With r2SCAN, we obtain for a substitutionally disordered alloy of Y1.25Lu3.75Ge3 [P6_3/mcm] an E_form of -0.88 eV/atom.
Calculations on ZnYPO [R-3m] with HSE06 yield an E_form of -2.01 eV/atom.
With r2SCAN+rVV10, we obtain for Ba6Si2HBr3 [C2/m] an E_form of -1.23 eV/atom.
Calculations on Cd2Li2PCl3 [P-4m2] with r2SCAN+rVV10 yield an E_form of -1.32 eV/atom.
With r2SCAN, we obtain for Sc2PdAg [Fm-3m] an E_form of -0.60 eV/atom.
Calculations on Mo4Sm2O15 [P-1] with r2SCAN yield an E_form of -2.60 eV/atom.
Calculations on Ga2RhCr [Fm-3m] with r2SCAN yield an E_form of -0.41 eV/atom.
Calculations on Fe5Bi4SrO15 [P1] with r2SCAN+U yield an E_form of -1.65 eV/atom.
Calculations on Ag2La2Ca [P4/mbm] with r2SCAN yield an E_form of -0.21 eV/atom.
Calculations on SnCdCuAgSe4 [I-4] with r2SCAN+rVV10 yield an E_form of -0.40 eV/atom.
With HSEsol, we obtain for Al2SbP [I-42d] an E_form of -0.45 eV/atom.
Calculations on NbO [Fm-3m] with r2SCAN yield an E_form of -1.41 eV/atom. As measured, NbO (cubic, Pm-3m) has a formation enthalpy of -415 kJ/mol (298 K).
Calculations on zinc-blende ZnSe [F-43m] with r2SCAN yield an E_form of -0.85 eV/atom. As measured, it has a formation enthalpy of -38 kcal/mol (298 K).
Calculations on AlH3 [R-3c] with r2SCAN+D3 yield an E_form of -0.08 eV/atom. Measurements on it find a formation enthalpy of -11.4 kJ/mol (by calorimetry).
With r2SCAN, we obtain for Al7Cu16Zr6 [Fm-3m] an E_form of -0.39 eV/atom.
With r2SCAN, we obtain for AlMn [I4_1/amd] an E_form of -0.29 eV/atom. In the lab, AlMn (phase not stated) shows a formation enthalpy of -43.4 kJ/mol.